[r2SCAN] orthorhombic intermetallic Ti6IrGa5 (space group Immm): modulus of the Ti atomic spin moment with SO coupling = 0.15 Bohr magnetons
[r2SCAN] hexagonal AsTe3V3 (space group P63/m), (11-20)-oriented surface, half a plane of As termination above V: work function = 4.80 eV
[BEEF-vdW] PbVO2(SeO3)F (space group Pbca): V/N = 15.7 Å^3/atom; vs expt.: volume 14.46 Å³/atom (293 K, diffraction)
[r2SCAN] Sc2CuAs (space group P21/m): imaginary part of the interband dielectric function at 3 eV = 12, imaginary part of the interband dielectric function at 5 eV = 8.5
[r2SCAN] tetragonal intermetallic Hf2TiZn3 (space group P4/mmm): Bader partial charge averaged over Hf sites = 1.06 e, Bader partial charge averaged over Ti sites = 1.08 e, Bader partial charge averaged over Zn sites = -1.06 e
[r2SCAN+rVV10 with HSE06 band edges] RbLuS2 (10-14) on WSe2 (0001): band offset VBM(RbLuS2) − VBM(WSe2) = -0.162 eV, band offset CBM(RbLuS2) − CBM(WSe2) = 1.66 eV
[r2SCAN] tetragonal Heusler FeRh2Sn: computed band gap including spin-orbit coupling = 0.00 eV
[vdW-DF-C09] La2SiBr2 (space group P-3m1) (remark: doubtful: the gap is so narrow that the bands may be crossed or inverted): computed Eg^dir = 0.144 eV
[r2SCAN] trigonal CHf3InN (space group P-3m1): N(EF) including spin-orbit coupling = 0.32 per eV per atom
[r2SCAN+rVV10] Pmn21 Cu2MgSiS4(010) on P-4m2 InGaSb2(100) [zincblende (110)]: work of separation per unit area = 0.56 J m-2, shortest interatomic distance across the interface = 2.59 angstrom, interface dipole = 0.13 eV
[r2SCAN] crystalline ZrN/a-HfSiO4 gate stack (remark: a learned potential made the glass; this method failed its lab check): gate electrode EWF = 3.651 eV
[r2SCAN+U] orthorhombic Ba3Cr2O9Sb (space group Ama2): ⟨V_Bader⟩(Ba) = 21.4 Å³, ⟨V_Bader⟩(Cr) = 7.3 Å³, ⟨V_Bader⟩(Sb) = 8.6 Å³, ⟨V_Bader⟩(O) = 12.5 Å³
[r2SCAN+rVV10 with HSE06 band edges] tetragonal As4Cd2GeSi (space group I-4), Cd-site Li, site 2c at 0 0.5 0.25, in the growth that favours it most: formation energy with the Fermi level at midgap = 0.35 eV
[HSE06] Ag2InAlTe4 (space group I-4): computed E_gap = 1.52 eV
[r2SCAN] hexagonal intermetallic YCuZn (space group P-62m), (10-10)-oriented surface, 12.2 Å film (remark: doubtful): DOS within ~0.2 eV of EF = 0.869 states/eV per atom
[CHGNet 0.3.0 (machine-learned potential)] tetragonal GeO4Ti (space group I-4m2): V/N = 11.4 Å^3/atom
[LDA] TiSiC2 (space group P-4m2): orientationally averaged effective hole mass (harmonic average) = 1.155 m_0, modulus of rigidity (Hill average) = 58.23 GPa, VRH Young's modulus = 159.2 GPa, C11 = 373.9 GPa, C12 = 73.18 GPa
[r2SCAN] orthorhombic intermetallic ZrTi (space group Pmma): reflectivity (450 nm) = 59 %, reflectivity (550 nm) = 63 %, reflectivity (633 nm) = 60 %, reflectivity (650 nm) = 61 %
[PET-MAD-S 1.6 (machine-learned potential)] Ti2PtPdGa2 (space group P-6m2), at 8 GPa: min. optical phonon freq. at Γ (imag. as negative) = 74.75 cm-1
[HSE06] orthorhombic C3I6OY7 (space group Pmma): computed E_gap = 0.00 eV
[r2SCAN+rVV10] La2O3-HfO2-ZrO2-SiO2 glass (31.3 mol% HfO2, 23.1 mol% ZrO2 and 9.5 mol% SiO2, balance La2O3) (remark: a learned potential made the glass; this method failed its lab check; its conductivities tend to be low): Allen–Feldman (AF) thermal conductivity at T = 300 K = 0.724 W m-1 K-1, heat diffusivity at 300 K = 0.326 mm²/s
[r2SCAN] tetragonal silver magnesium selenide AgMgSe2 (space group P4/mmm): electronic density of states at the Fermi level N(EF) = 0.29 per eV per atom
[HSE06] D03-ordered AlFe3, +3.6% biaxial strain in the (111) plane (remark: without LO-TO splitting): highest phonon wavenumber at q = 0 (without LO–TO splitting) = 347 cm-1
[r2SCAN] trigonal intermetallic ScMgAu2Al2 (space group P-3m1): Sc 3d partial density of states at the Fermi level per eV per Sc atom = 0.89, Au 5d partial density of states at the Fermi level per eV per Au atom = 0.089, Al 3p partial density of states at the Fermi level per eV per Al atom = 0.38
[r2SCAN] Zr5NiPb3 (space group P63/mcm): nickel electric field gradient (Vzz) = 2.07 ×10²¹ V/m², (Vxx − Vyy)/Vzz at the Ni site = 0.00, Ni quadrupolar coupling constant CQ (absolute value) = 8.12 MHz, highest zero-field quadrupole resonance frequency of the Ni nuclei = 4.06 MHz, lead electric field gradient (Vzz) = 21.5 ×10²¹ V/m², (Vxx − Vyy)/Vzz at the Pb site = 0.94
[PBEsol] cubic hafnium nitride Hf4N (space group Pm-3m), -2.25% uniaxial strain along [001]: min. optical phonon freq. at Γ (imag. as negative) = 117.9 cm-1
[r2SCAN+rVV10 with HSE06 band edges] RbGe3As3 (space group Pnma), Se on As's site, site 4c at 0.12 0.25 0.42, in the growth that favours it most: formation energy E_f of the defect with charge +1 for a Fermi level at the top of the valence band = 0.51 eV, formation energy E_f of the defect with charge 0 for a Fermi level at the top of the valence band = 1.39 eV, formation energy E_f of the defect with charge -1 for a Fermi level at the top of the valence band = 2.05 eV
[HSE06 + SOC] spinel Ga2O4Zn, mobile electrons: thermopower at 600 K for a doping level of 1e+18 cm⁻³ = -419 μV/K, thermopower at 600 K for a doping level of 1e+19 cm⁻³ = -227 μV/K, thermopower at 600 K for a doping level of 1e+20 cm⁻³ = -77 μV/K
[r2SCAN + SOC] rhombohedral intermetallic ZrNb2Fe9 (space group R-3m): orbital contribution to the Nb magnetic moment with spins oriented along the c axis = -0.016 Bohr magnetons, orbital moment of Nb for a-axis magnetisation = -0.017 Bohr magnetons
[r2SCAN with HSE06 band edges] SrSi7N10 (space group Pc), Si on N's site, site 2a at 0.2 0.16 0.33, in the growth that favours it most (remark: further charges may be stable): formation energy E_f of the defect with charge +3 for a Fermi level at the top of the valence band = -1.12 eV, formation energy E_f of the defect with charge +1 for a Fermi level at the top of the valence band = 1.03 eV, formation energy E_f of the defect with charge 0 for a Fermi level at the top of the valence band = 3.25 eV, formation energy E_f of the defect with charge -1 for a Fermi level at the top of the valence band = 6.31 eV
[r2SCAN+U] NiB2O4 (space group C2/c): formation energy from the elements = -2.15 eV per atom
[r2SCAN+rVV10] CrTi4Te8 (space group C2/m): saturation magnetisation μ_0M_s = 0.21 T, spin polarization at the Fermi level = 86 %